Table 6. Electron affinity of some elements
Element	EA (eV)
cesium (Cs)	0.47
mercury (Hg)	unbound